orthorhombic perovskite NdGaO3
functional: r2SCAN meta-GGA
heat capacity at constant volume (50 K): 14.5 J/(mol K)
heat capacity at constant volume (100 K): 41.0 J/(mol K)
heat capacity at constant volume (200 K): 80.0 J/(mol K)
heat capacity at constant volume (298 K): 99.0 J/(mol K)
heat capacity at constant volume (600 K): 117.0 J/(mol K)
heat capacity at constant volume (1000 K): 122.0 J/(mol K)
experiment: heat capacity 423 J/(mol K) for Nd4Ga4O12 (295 K, quoted experimental value)